Simulation summary

Formula; Symmetry; Case; Theory; Remark; Result; experimental value
RhGa3; Pm-3m; on the lattice of RhAl3; optB88-vdW; doubtful; ⟨v_F⟩ 4.727 10⁵ m/s; -
Ac₂CdO₄; I4/mmm, no. 139; -; r²SCAN; -; magnetic moment per atom 0.00 μB per atom; -
Sr₂Ca₂As₂O; I4/mmm, no. 139; (1,1) superlattice; MACE-MPA-0+D3(BJ) (machine-learned potential); -; enthalpy of formation -1.65 eV atom⁻¹; -
ScInGaN₃; P3m1, no. 156; -; GGA-PBEsol; -; "C13 101.0 GPa; C33 398.6 GPa; C44 94.87 GPa; Poisson's ratio (Hill) 0.278; aggregate compressional wave velocity V_P 7.119 km s⁻¹; speed of sound (shear waves, polycrystal) 3.948 km s⁻¹"; -
ScBiAl₂O₆; R3, no. 146; -; GGA-PBE; -; static dielectric constant 28.7; -
H₂SeO₃; P1, no. 1; at 4 gigapascals; GLLB-SC; doubtful; m_h* (harmonic average over directions) 2.215 m_e; -
ScHfSi; Pnma, no. 62; -; GGA-PBE; -; atomic volume 20.0 Å3/atom; -
(011) β-SrNH surface; -; -; r2SCAN+rVV10; -; surface energy σ 0.81 J/m²; -
TiO₂; P4₂/nmc, no. 137; -; r2SCAN+rVV10; -; "highest hole effective mass in any crystal direction 2.93 m_e; energy separation between the highest and second-highest valence bands at the VBM k-point 0.00 eV; smallest vertical gap to the next band up among states near the conduction band edge 0.25 eV; smallest energy separation to the next band among states near the valence band maximum 0.00 eV"; TiO2 (anatase, I41/amd): hole mass = 0.8 m_e
La₂Pt₄AlGeSi₂; P4mm, no. 99; (1,1) superlattice; MACE-MPA-0 (machine-learned potential); -; "Voigt–Reuss–Hill shear modulus 33.42 GPa; polycrystalline Young's modulus (Hill) 91.23 GPa; highest zone-center phonon frequency of the computed cell 290.1 cm⁻¹"; -
Ti₂RhH₂; I4/mmm, no. 139; -; r2SCAN+D3; -; "mass density 6.69 g cm⁻³; electronic DOS g(E_F) 0.59 per eV per atom"; -
zinc-blende AlAs; F-43m; -; PBEsol on HSE06 bands + spin-orbit coupling; -; "one-third of the trace of the electron mobility tensor at 300 K 455.9 cm2/V·s; electron mobility parallel to the applied stress at 300 K 455.9 cm2/V·s; μ_n (⊥ stress, avg., 300 K) 455.9 cm2/V·s; direction-averaged hole drift mobility at 300 K 188.5 cm2/V·s; 300 K mobility of holes in the loading direction 188.5 cm2/V·s; average hole mobility perpendicular to the stress at 300 K 188.5 cm2/V·s"; electron mobility = 280 cm²/(V s) (300 K, weak doping limit), hole mobility = 0.02 m²/(V s) (zincblende, 298 K)
B2 TaMo; -; (1,1) superlattice; GGA-PBE; -; atomic volume 16.9 Å3/atom; -
Cr₃GeN; Cmcm, no. 63; -; r²SCAN; -; "mass density 6.54 g cm⁻³; E_hull (compound itself excluded from the hull) 17 meV/atom; E_coh per atom 4.16 eV atom⁻¹; electronic DOS g(E_F) 0.61 per eV per atom"; -
Heusler TiCu₂In; -; -; PET-OMAD-S (machine-learned potential); -; "Voigt–Reuss–Hill shear modulus 43.70 GPa; polycrystalline Young's modulus (Hill) 117.4 GPa; C11 148.5 GPa; C12 113.2 GPa; C44 78.76 GPa; Poisson's ratio (Hill) 0.343"; -
ordered W₀.₂₅Mo₀.₇₅S₂; Pm, no. 6; isolated sheet, 1 monolayer; PBE+D3(BJ); -; enthalpy of formation -0.90 eV atom⁻¹; -
LuPaO₄; I4₁/amd, no. 141; -; r²SCAN; -; "mass density 10.37 g cm⁻³; E_hull (compound itself excluded from the hull) -126 meV/atom; E_coh per atom 7.66 eV atom⁻¹"; -
Ca₂ZrN₂; P-3m1, no. 164; -; r2SCAN+rVV10; -; "mass density 3.85 g cm⁻³; E_hull (compound itself excluded from the hull) 59 meV/atom; E_coh per atom 5.41 eV atom⁻¹; electronic DOS g(E_F) 0.34 per eV per atom"; -
NaInF₄; R-3m, no. 166; -; GGA-PBEsol; -; "lowest zone-centre optic mode frequency (negative when imaginary) 112.8 cm⁻¹; average ε_∞ 2.353; long-wavelength index of refraction (isotropic average) 1.534; optical anisotropy Δn (n_e − n_o) -0.020"; -
RbTlSe; C2/m; -; HSE; -; theoretical min. direct gap 1.99 eV; -
ZrSiO₄; P2₁, no. 4; -; MACE-MPA-0 (machine-learned potential); -; atomic volume 17.9 Å3/atom; ZrSiO4 (I41/amd): volume = 10.88 Å³/atom (diffraction)
ordered Ta₀.₇₅Nb₀.₂₅C; Cmmm, no. 65; -; r²SCAN; -; lowest zone-centre optic mode frequency (negative when imaginary) 73.69 cm⁻¹; -
bcc Rb; -; (111)-plane biaxial strain: +1.6%; GGA-PBE; -; "basal-plane ρλ 25.17 10⁻¹⁶ Ω m²; bulk resistivity × MFP, c direction 25.29 10⁻¹⁶ Ω m²"; -
TiCd; P4/nmm, no. 129; -; GGA-PBEsol; -; lowest zone-centre optic mode frequency (negative when imaginary) 64.80 cm⁻¹; -